First-principles data

Task: estimate the r2SCAN+D3(BJ)-ATM result for C18H8N4S2 in C2/m.
Answer: cell volume per atom 10.7 Å3/atom

Task: estimate the HSE12 result for Pt3Mg2In in P4/mmm.
Answer: cell volume per atom 16.3 Å3/atom

Task: estimate the MACE-MPA-0 (machine-learned potential) result for SrRh2Se6 in P-31m.
Answer: cell volume per atom 24.1 Å3/atom

Task: estimate the AM05 result for Heusler Ni2NbAl.
Answer: cell volume per atom 13.0 Å3/atom

Task: estimate the r²SCAN result for ordered CsLaTe0.5Se1.5 in P3m1 (biaxial ε∥ = +3%, (11-20) plane).
Answer: cell volume per atom 39.7 Å3/atom

Task: estimate the GGA-PBEsol result for AgHgInTe3 in Cc.
Answer: cell volume per atom 33.6 Å3/atom

Q: What does r²SCAN give for RhPd2Zn3Ga3 in P-62m?
A: The cell volume per atom is 14.7 Å3/atom.

Task: estimate the r²SCAN result for dilithium peroxide in C2/m.
Answer: cell volume per atom 8.7 Å3/atom
As measured, LiO (P63/mmc) has a volume of 8.37 Å³/atom (diffraction).